With r2SCAN+rVV10 with HSE06 band edges, we obtain for cubic SrTiO₃(110) on tetragonal PdS(110) a valence band offset E_v(SrTiO₃) − E_v(PdS) of -2.21 eV and a conduction band offset E_c(SrTiO₃) − E_c(PdS) of 0.244 eV.
With rVV10, we obtain for MoBr₆ in R3̄, no. 148 (at 8 GPa) a calculated band-gap energy of 0.00 eV.
With r2SCAN+U, we obtain for CePO4 in P6222 (at 300 K) a median mean free path of heat carriers of 29 nm, a median speed of heat-carrying phonons of 2.9 km s⁻¹ and a median heat-carrier lifetime of 8.4 ps.
With r2SCAN+rVV10, we obtain for BaHo2Te4 in Pnma a Ho–Te nearest-neighbor distance of 3.02 Å and a Ba–Te nearest-neighbor distance of 3.52 Å.
With r2SCAN+U+rVV10, we obtain for Cs3MnBr7 in P4/mbm an effective DOS N_v (T = 300 K) of 5.9e+20 cm⁻³, a spacing between the uppermost valence band and the next one of like spin of 0.00 eV and a splitting between the highest spin-up and highest spin-down valence states of 0.02 eV.
With r2SCAN+rVV10, we obtain for a film of cubic ZnTe(110) on orthorhombic GeSe(001) an ideal work of separation of 0.273 J/m^2, a smallest cross-interface atomic separation of 2.48 Å and an interface dipole of 0.0764 eV.
Calculations on C10H16N4O9Pb in P-1 with r2SCAN+rVV10 yield a principal EFG component V_zz at the Pb site of -5.45 ×10²¹ V/m² and a Pb-site field-gradient asymmetry parameter of 0.50.
With GW (G0W0@HSE06), we obtain for orpiment (As2S3) in P21/c (-1.2% uniaxial strain along [001]) a calculated band-gap energy of 2.98 eV. Measurements on unstrained As2S3 (orpiment, P21/c) find a band gap of 2.6 eV (approximate).
Calculations on FeCoRh₄Ga₂ in P4/mmm, no. 123 with r²SCAN yield a magnetic moment at the Fe site of 3.39 μB, a magnetic moment at the Co site of 2.04 μB and a magnetic moment at the Rh site of 0.50 μB.
With HSE, we obtain for a Ru interstitial defect (Ruᵢ) in 4H-SiC in P6₃mc, no. 186 a zero-phonon line for hole capture in charge state +1 of 2.13 eV, a Franck–Condon shift for hole capture at charge +1 of 0.33 eV, an average vibrational quantum for hole capture by a center of charge +1 of 94 meV, a Huang–Rhys factor (lower bound) for hole capture in the +1 charge state of 3.5, a classical hole capture barrier from the configuration coordinate diagram (initial charge +1) of 2.42 eV and a PL peak position for radiative hole capture by the +1 charge state of 1.80 eV.
Calculations on BaInSb in Pnma with r2SCAN+rVV10 yield an In–Sb nearest-neighbor distance of 2.90 Å and a Ba–Sb nearest-neighbor distance of 3.42 Å.
With r2SCAN+rVV10, we obtain for a film of hexagonal MgMoN₂(101̄0) on tetragonal CuInSe₂(103) an ideal work of separation of 1.33 J/m^2, a smallest cross-interface atomic separation of 2.56 Å and an interface dipole of -1.25 eV.
Calculations on HfPdSi in Pnma, no. 62 with r2SCAN+SOC (remark: The undoped crystal's own electrons and holes change the coefficient by 10 μV/K or more up to 10²⁰ per cm³ at 300 K, up to 10²¹ at 600 K and up to 10²¹ at 900 K, and the second set's often at heavier doping and lower temperature too. Those values, of which some even have their sign reversed, hang on the overlap, and on giving electrons and holes the same relaxation time. HSE06 gives these bands no gap) yield an undoped electrical conductivity over relaxation time at room temperature of 20 ×10¹⁸ per Ω m s, an undoped electrical conductivity over relaxation time at 600 K of 25 ×10¹⁸ per Ω m s and an undoped electrical conductivity over relaxation time at 900 K of 32 ×10¹⁸ per Ω m s.
Calculations on Ca₂LaTaO₆ in C2/m, no. 12 with HSE06+BSE (remark: doubtful) yield an E_B of the lowest-lying direct exciton of 0.601 eV and a n(589 nm) with excitonic effects of 2.137.
With HSE, we obtain for YNi2GeSb in I4mm a lowest ω_opt(Γ) (< 0 if imaginary) of 51.21 cm^-1.
Calculations on Si on N's site in amorphous Si2N2O (mean over sites) with HSE (remark: this method failed its lab check in oxides; a learned potential made the glass) yield an effective correlation energy U for charge state +1 of 1.72 eV and an effective correlation energy U for charge state 0 of 0.07 eV.
Calculations on Li₂PbSnCl₈ in P1̄, no. 2 with r2SCAN+rVV10 yield a ΔE_hull of 64 meV atom⁻¹, a crystal binding energy relative to isolated atoms of 3.23 eV/atom, a crystal density of 3.43 g/cm^3 and a SOC-corrected formation energy of -1.510 eV/atom.
With Boltzmann equation in the hybrid HSE06, we obtain for chalcopyrite CuGaTe₂ (temperature: 300) an average lattice thermal conductivity at room temperature from the Boltzmann transport equation (HSE06) of 9.91 W/(m·K), a phonon thermal conductivity κ_ph in the direction where it is lowest, from the Boltzmann equation with HSE06 at room temperature of 9.73 W/(m·K), a ratio of maximum to minimum directional lattice thermal conductivity at room temperature from the Boltzmann transport equation with HSE06 of 1.05, an average phonon linewidth-to-frequency ratio at room temperature from the Boltzmann transport equation with HSE06 of 1.10 % and a relative coherence contribution to the lattice thermal conductivity at room temperature (BTE, HSE06) of 1.00 %. In experiments on it, the thermal conductivity is 6.7 W/(m K) (300 K, less the electrons' part, lattice part).
With r2SCAN with HSE06 band edges, we obtain for Pd on Zn's site in ZnPdF6 in R-3 (in the growth that favours it most) (remark: further charges may be stable) a defect formation energy with E_F halfway between the VBM and CBM of 0.06 eV.
Calculations on a substitutional Sr impurity at the Ag site (Sr_{Ag}) in kesterite Ag₂ZnSnS₄ (site 2c at 0 0.5 0.25) with HSE yield a trap level E_t − E_v (1+/0) of 1.61 eV and a trap depth E_c − E_t (1+/0) of 0.03 eV.
With r2SCAN with HSE06 band edges, we obtain for a substitutional La impurity at the Ca site (La_{Ca}) in Ba₂CaPd₃O₆ in Fmmm, no. 69 (remark: further charges may be stable) a trap level E_t − E_v (1+/0) of 1.96 eV and a trap depth E_c − E_t (1+/0) of 1.10 eV.
Calculations on PtCuGaAl in F4̄3m, no. 216 with PET-OMat-S (machine-learned potential) (remark: without LO-TO splitting) yield a maximum zone-center phonon frequency (no LO-TO splitting) of 239 cm^-1.
Calculations on electron carriers in HfNi₃ in R3̄m, no. 166 with r2SCAN+SOC (remark: The undoped crystal's own electrons and holes change the coefficient by 10 μV/K or more up to 10²¹ per cm³ at 300 K, up to 10²¹ at 600 K and up to 10²¹ at 900 K, and the second set's often at heavier doping and lower temperature too. Those values hang on the overlap, and on giving electrons and holes the same relaxation time. HSE06 gives these bands no gap) yield a maximum power factor divided by relaxation time at room temperature of 3.0 ×10¹⁰ W/(m K² s), a maximum power factor divided by relaxation time at 600 K of 3.7 ×10¹⁰ W/(m K² s) and a maximum power factor divided by relaxation time at 900 K of 1.7 ×10¹⁰ W/(m K² s).
With r2SCAN+rVV10, we obtain for Ba₂NiPt in R3m, no. 160 an ε_2 at 0.5 eV excluding the intraband (Drude) term of 31, an ε_2 at 0.75 eV excluding the intraband (Drude) term of 20, an ε_2 at 1 eV excluding the intraband (Drude) term of 16, an ε_2 at 1.25 eV excluding the intraband (Drude) term of 17, an ε_2 at 1.5 eV excluding the intraband (Drude) term of 15 and an ε_2 at 2 eV excluding the intraband (Drude) term of 12.